Calculated properties

Au<sub>2</sub>InCuSb<sub>2</sub> (R3m); DFT-PBEsol; formation energy from the elements: 0.01 eV per atom
InAl<sub>3</sub>P<sub>2</sub>Sb<sub>2</sub> (P3m1); SevenNet-l3i5 (machine-learned potential); formation energy from the elements: -0.26 eV per atom
Cs<sub>4</sub>Rb<sub>3</sub>NaH<sub>8</sub> (R-3m); r2SCAN+rVV10; formation energy from the elements: -0.25 eV per atom
MgRuAl (Amm2); DFT-r2SCAN; formation energy from the elements: -0.33 eV per atom
1T-TaS2 (P-3m1); r2SCAN+D3(BJ); formation energy from the elements: -1.24 eV per atom; vs observed: TaS2 (phase not stated): formation enthalpy = -1.223 eV/atom (298.15 K)
brannerite-type MgV<sub>2</sub>O<sub>6</sub>; SCAN; formation energy from the elements: -2.71 eV per atom; vs observed: formation enthalpy = -2200 kJ/mol, or -2.534 eV/atom (298 K, Kubaschewski's thermochemical tables)
Rb<sub>2</sub>PbNp<sub>2</sub>Se<sub>6</sub> (C2/m); r2SCAN+rVV10; formation energy from the elements: -1.45 eV per atom
CuCrO2 (R-3m); vdW-DF-cx; formation energy from the elements: -1.50 eV per atom; vs observed: formation enthalpy = -670.8 kJ/mol (delafossite 3R, powder, 298 K, third-law analysis of literature emf data with measured heat capacity)
Ni0.25Mg0.75O (Fm-3m), random alloy; r2SCAN+U; formation energy from the elements: -2.60 eV per atom
TiNb<sub>4</sub>Mo<sub>3</sub> (P4mm); DFT-r2SCAN; formation energy from the elements: -0.07 eV per atom
Hf<sub>2</sub>TiSiC<sub>4</sub> (P3m1), P3m1 configuration, 30% heteroatomic pairs; PET-OMat-S (machine-learned potential); formation energy from the elements: -0.18 eV per atom
monoclinic ordered In₀.₂₅Ga₀.₂₅Al₀.₅As₀.₅Sb₀.₅ (P2, #3); DFT-PBEsol; formation energy from the elements: -0.19 eV per atom
HgWO<sub>4</sub> (I4<sub>1</sub>/a); DFT-HSE06; formation energy from the elements: -1.47 eV per atom; vs observed: HgWO4 (C2/c): formation enthalpy = -937 kJ/mol (298 K)
Mn<sub>6</sub>BGe<sub>2</sub> (P-62m); DFT-PBEsol; formation energy from the elements: -0.20 eV per atom
SrSn<sub>2</sub>Ge<sub>2</sub> (P-3m1); DFT-HSE06; formation energy from the elements: -0.23 eV per atom
C<sub>17</sub>H<sub>14</sub>BrFO<sub>2</sub>S (P-1); r2SCAN+rVV10; formation energy from the elements: -0.14 eV per atom
NbInSb (Fddd); DFT-r2SCAN; formation energy from the elements: -0.17 eV per atom
trigonal ZrNb₂ReS₈ (P3m1); DFT (LDA) (remark: doubtful); formation energy from the elements: -1.09 eV per atom
Ba<sub>2</sub>Pt<sub>4</sub>InSn (P-3m1); DFT-r2SCAN; formation energy from the elements: -0.79 eV per atom
LaYMn<sub>2</sub>Si<sub>2</sub>C (Cm); DFT-r2SCAN; formation energy from the elements: -0.59 eV per atom
NdTe<sub>2</sub> (P4/nmm); DFT-r2SCAN; formation energy from the elements: -1.47 eV per atom
Mg<sub>2</sub>SnMoSe<sub>6</sub> (P2<sub>1</sub>/m); r2SCAN+rVV10; formation energy from the elements: -0.86 eV per atom
HfZr<sub>7</sub>Si<sub>8</sub> (Cm); vdW-DF2 (remark: doubtful: it includes the strain energy of another functional's geometry); formation energy from the elements: -0.60 eV per atom
Y<sub>3</sub>Cu<sub>7</sub>Zn<sub>2</sub> (R-3m); DFT-r2SCAN; formation energy from the elements: -0.23 eV per atom